First-principles data

At the HSE06 with spin–orbit coupling level, electron transport in tetragonal Ba₂Sc₂O₅ [No. 123] shows an absolute Seebeck coefficient S(T = 900 K) at doping level N = 1e+18 cm⁻³ of -599 μV K⁻¹, an absolute Seebeck coefficient S(T = 900 K) at doping level N = 1e+19 cm⁻³ of -402 μV K⁻¹, an absolute Seebeck coefficient S(T = 900 K) at doping level N = 1e+20 cm⁻³ of -212 μV K⁻¹ and an absolute Seebeck coefficient S(T = 900 K) at doping level N = 1e+21 cm⁻³ of -66 μV K⁻¹.

At the r2SCAN+rVV10 level, a Cu(001)/Sb₂O₃(100) (valentinite type) stack (remark: this method failed a lab check: a work of adhesion's change between two substrates) shows a work of separation (WoS) of 0.54 J m⁻², a W_adh (upper limit 2 × metal surface energy) of 0.54 J m⁻² and a wetting angle of 137 °.

At the r2SCAN+rVV10 level, tetragonal CsRbYb₂Bi₂ [No. 99] shows an electron density-of-states effective mass of 0.54 m0, a CB effective density of states at room temperature of 9.9e+18 per cm³, an energy separation between the two lowest conduction bands of 0.24 eV and a valence-band separation Ev1 − Ev2 of 0.00 eV.

According to r²SCAN, Tb3Ni6Ga2 [Im-3m] has a real relative permittivity (n² − k²) at 633 nm of -15 and an imaginary part of the dielectric function at 633 nm of 27.

At the r2SCAN+U ΔSCF, scaled to measurement level, BaLuGaO2S2 [Pnma] shows a predicted lowest Ce³⁺ 4f → 5d excitation energy of 2.50 eV.

At the r²SCAN level, monoclinic Tl₂Rh₂US₆ [No. 12] shows a modulus of the U atomic spin moment with SO coupling of 1.51 Bohr magnetons.

According to r2SCAN+rVV10, Ba2Sr2P2O [I4/mmm] has an E_f of -1.83 eV atom⁻¹.

According to r2SCAN+U, Mg14ZnCoO16 [P4/mmm] has a separation of the two highest valence bands in the VBM spin channel of 0.01 eV.

At the r2SCAN+rVV10 level, hexagonal PtNi₇ [No. 187] (+2.4% equibiaxial strain in (0001), other strain components zero) shows a computed bandgap energy of 0.00 eV.

At the r²SCAN level, tetragonal MgNbGe [No. 129] shows a resistivity–mean free path product along the worst axis of 71.1 ×10⁻¹⁶ Ω m².

Experiment gives RhAl (Pm-3m) a formation enthalpy of -1.102 eV/atom (powder, direct synthesis calorimetry). At the revPBE level, B2 rhodium aluminide [No. 221] shows an E_f of -1.07 eV atom⁻¹.

According to r2SCAN+rVV10, NbNiTe5 [Cmcm] has a single-crystal elastic constant C11 of 113 GPa, a single-crystal elastic constant C12 of 9.7 GPa, a single-crystal elastic constant C13 of 28.7 GPa, a single-crystal elastic constant C22 of 39.5 GPa, a single-crystal elastic constant C23 of 20.2 GPa and a single-crystal elastic constant C33 of 124 GPa.

At the DFT-LDA level, cubic AgSnSb [No. 216] (+2.25% axial strain in the [001] direction) shows a computed bandgap energy of 0.00 eV.

At the r²SCAN level, orthorhombic CuMnHfS₄ [No. 74] shows a principal component of the electric field gradient at the copper site of -1.71 ×10²¹ V/m², a copper electric field gradient (EFG) asymmetry parameter of 0.05, a magnitude of the Cu quadrupole coupling constant of 9.09 MHz, a highest NQR transition frequency for Cu of 4.55 MHz, a principal component of the electric field gradient at the manganese site of -0.81 ×10²¹ V/m² and a manganese electric field gradient (EFG) asymmetry parameter of 0.09.

At the r2SCAN+U level, rhombohedral Ni₂HfSnO₆ [No. 146] shows an rms atomic displacement of nickel per Cartesian direction at 0 K of 0.038 Å, an rms atomic displacement of hafnium per Cartesian direction at 0 K of 0.028 Å, an rms atomic displacement of tin per Cartesian direction at 0 K of 0.029 Å and an rms atomic displacement of oxygen per Cartesian direction at 0 K of 0.052 Å.

According to HSE, monoclinic Rb₃Cr₂PuSe₆ [No. 12] has a computed bandgap energy of 1.37 eV.

According to HSE06 with spin–orbit coupling, the Cd0.4375Zn0.5625Se/Cd0.25Zn0.75Se heterojunction, strained to Cd0.25Zn0.75Se (001) has a conduction band offset Ec(second layer) − Ec(first layer) of 0.150 eV, a valence band offset Ev(first layer) − Ev(second layer) of 0.0520 eV, a computed Eg(first layer) of 1.79 eV and a computed Eg(second layer) of 1.99 eV.

At the r²SCAN level, orthorhombic ordered Ga₀.₂₅Al₀.₇₅N [No. 31] (temp. 300 K) shows a lattice thermal conductivity κL in the a direction of 120 W/m-K, a b-axis lattice thermal conductivity of 110 W/m-K and a c-axis phonon thermal conductivity kph of 120 W/m-K.

According to HSE, Hᵢ–Vac_N in c-boron nitride (remark: the atom fills the vacancy; v_N–H_i can rearrange into a lower defect) has a total magnetic moment in charge state +2 of 0 Bohr magnetons.

According to r2SCAN+U, Mn(PO4)F [P-1] (at 300 K) has a lattice thermal conductivity κL in the a direction of 12 W/m-K, a b-axis lattice thermal conductivity of 13 W/m-K and a c-axis phonon thermal conductivity kph of 14 W/m-K.

According to r2SCAN+rVV10, orthorhombic Ca₂SnS₄ [No. 65] (temp. 300 K) has a frequency below which phonons contribute 50% of κL of 62 cm^-1 and a frequency below which phonons contribute 90% of κL of 174 cm^-1.

According to r²SCAN, cubic YScNiRu [No. 216] has a μ_Y of -0.05 Bohr magnetons, a μ_Sc of -0.05 Bohr magnetons, a μ_Ni of 0.44 Bohr magnetons and a μ_Ru of 0.16 Bohr magnetons.

At the r2SCAN with HSE06 band edges level, Vac_O in hexagonal CuAuGa₂O₄ [No. 187] (2h (1/3, 2/3, z) site with z = 0.32, growth conditions minimizing the defect formation energy) (remark: further charges may be stable) shows an E_form (EF at midgap) of 1.77 eV.

According to r²SCAN, ScMn6GaSn5 [P-6m2] has an average partial charge on scandium by Bader partitioning of 1.51 e, an average partial charge on manganese by Bader partitioning of 0.24 e, an average partial charge on gallium by Bader partitioning of -0.63 e and an average partial charge on tin by Bader partitioning of -0.47 e.

At the r2SCAN+rVV10 level, Sr2ScGaSe5 [Cmc21] (at 600 K) shows a size of cubic forces relative to harmonic forces in per cent for classical thermal motion of 28, a percentage contribution of four-phonon processes to the scattering of heat-carrying phonons of 14 and a Wigner coherence term as a percentage of total κL of 21.

According to r²SCAN, ZrRu3Al2 [P4/mmm] has a reflectivity for light of wavelength 450 nm of 48 %, a reflectivity for light of wavelength 550 nm of 41 %, a reflectivity for light of wavelength 633 nm of 40 % and a reflectivity for light of wavelength 650 nm of 39 %.

At the r2SCAN+U level, Cu3MgCr4O12 [Im-3] (remark: metallic, and in good metals electrons carry most of the heat) shows a Pugh ratio (K/G) of 2.09, a vl of 8.25 km s⁻¹, a transverse wave speed cT of 4.46 km s⁻¹, an average elastic wave velocity vm of 4.98 km s⁻¹, a Debye temp. of 704 K and a minimum lattice thermal conductivity κ_min of 2.2 W/m-K.

According to r²SCAN, monoclinic AuCrSe₄ [No. 10] (temp. 600 K) has an a-axis lattice thermal conductivity of a single 100 nm grain of 1.6 W/m-K, a κL ∥ b (within one 100 nm grain) of 8.0 W/m-K and a c-axis κph within one 100 nm crystallite of 2.3 W/m-K.

At the HSE level, orthorhombic InB₃O₆ [No. 29] shows a computed bandgap energy of 3.93 eV.

At the r2SCAN+rVV10 level, orthorhombic SrBi₂S₄ [No. 62] shows a single-crystal elastic constant C44 of 30.7 GPa, a single-crystal elastic constant C55 of 12.6 GPa and a single-crystal elastic constant C66 of 22.6 GPa.

According to PET-OMat-S (machine-learned potential), ZrScTi2Ni8Al4 [I4/mmm] has an atomic volume of 13.4 A^3/atom.

At the r2SCAN+rVV10 level, orthorhombic YTeS [No. 71] shows a width of the hyperbolic region of 2.12 eV and an interband ε2 averaged over 800–2500 nm of 1.2.